Computed values

SevenNet-0 (machine-learned potential) run on BaRuNiAs2 (I-4m2) (remark: doubtful: it relaxed to a cell whose proportions differ from the given one's by over 8%) finished: V/N = 21.0 A^3/atom
DFT-r2SCAN run on CsNb4Cl11 (Pmma) finished: V/N = 24.5 A^3/atom [experiment: volume 23.32 Å³/atom (diffraction)]
MACE-MPA-0 (machine-learned potential) run on Ti3Mo2 (R-3m) finished: V/N = 16.2 A^3/atom
DFT-r2SCAN run on Zr2Fe12As7 (Pm) finished: V/N = 14.2 A^3/atom
r2SCAN+rVV10 run on Ra2MgSb2 (Ibam) finished: V/N = 39.9 A^3/atom
DFT-r2SCAN run on CaZnGe2 (P21/m) finished: V/N = 20.6 A^3/atom
DFT (LDA) run on SnGe5 (P3m1) finished: V/N = 23.7 A^3/atom
SOGGA run on Sc6TeSe12 (R-3) finished: V/N = 23.4 A^3/atom
DFT-r2SCAN run on CsBaTeF (P4/nmm) finished: V/N = 34.5 A^3/atom
WC run on Li2CdF6 (Fm-3m) finished: V/N = 13.2 A^3/atom
DFT-r2SCAN run on Pd5Se (C2/m) finished: V/N = 15.4 A^3/atom
DFT-r2SCAN run on Mn3Fe3Ga2 (Pmmm) finished: V/N = 13.1 A^3/atom